r2SCAN+U gives MnCs₂O₃ (Cmcm, No. 63) (remark: the magnetic order is undecided) a net moment of 0.5 μB per atom.
r2SCAN, from the Fermi surface predicts that Pt₃Te₂Se₄ (C2/m, No. 12) has a mean plasma frequency of 2.79 eV.
DFT (PBE) predicts that Al₂Sr₃P₄ (C2/c, No. 15) has a volume of 25 Å³ per atom.
DFT-LDA predicts that Rb4IF3 (Pm-3m) (remark: doubtful: the cell and its end members may not have kept one structure) has an energy of mixing from RbI and RbF in the Fm-3m structure of 317.8 meV/atom.
In experiments on unstrained LaH2 (Fm-3m), the band gap is 0 eV (a metal, no gap). DFT (r2SCAN) predicts that fluorite-type lanthanum dihydride (-0.5% biaxial strain in the (001) plane) has a calculated band gap of 0.0 eV.
DFT (PBEsol) gives ScAlN2 (P4/mmm) a calculated smallest direct gap of 0.595 eV.
DFT (r2SCAN) predicts that Li2WO4 (I-42d) has a density of 4.95 g/cm³, an energy above competing phases of 18 meV/atom and a cohesive energy of 5.62 eV/atom.
DFT (PBE) predicts that norsethite barium magnesium carbonate (R3̄m, No. 166) has a calculated band gap of 4.1 eV.
r2SCAN+rVV10 gives NaMgP (P-62m) a density of 2.21 g/cm³, an energy above competing phases of 106 meV/atom and a cohesive energy of 2.82 eV/atom.
Measurements on unstrained GaN (P63mc) find a hole mobility of 10 cm²/(V s). Measurements on unstrained GaN (wurtzite, P63mc) find an electron mobility of 0.1 m²/(V s) (300 K). PBEsol on HSE06 bands + SOC gives gallium mononitride (GaN) (-1.6% biaxial strain in the (11-20) plane) an electron mobility at 300 K (mean over directions) of 1419 cm²/(V s), an electron mobility at 300 K (in the strained plane, on average) of 1352 cm²/(V s), an electron mobility at 300 K (normal to the strained plane) of 1554 cm²/(V s), a hole mobility at 300 K (mean over directions) of 88.68 cm²/(V s), a hole mobility at 300 K (in the strained plane, on average) of 103.3 cm²/(V s) and a hole mobility at 300 K (normal to the strained plane) of 59.50 cm²/(V s).
r2SCAN+rVV10 predicts that cesium tribromogermanate (CsGeBr₃) (Pmn2₁, No. 31) has a net moment of 0.0 μB per atom.
hybrid DFT (HSE06) gives ZnAlCl4 (P-3) a calculated least direct gap of 4.60 eV.
DFT (r2SCAN) gives BeB₆As₃ (R3̄, No. 148) a net moment of 0.0 μB per atom.
r2SCAN, from the Fermi surface predicts that Rh₂CaB₂ (Fddd, No. 70) has a mean plasma frequency of 2.32 eV.
DFT (PBEsol) gives WNbCSi (P3m1) an elastic Debye temperature of 441.2 K.
a symmetry test for piezoelectricity gives Rb4Nb3SbO12 (R-3m) a largest harvesting figure e31,f²/ε of 0.0 GPa, a hydrostatic piezoelectric coefficient of 0.0 pC/N, a largest piezoelectric shear coefficient of 0.0 pC/N and a largest coupling of a shear thickness vibration of 0.0 %.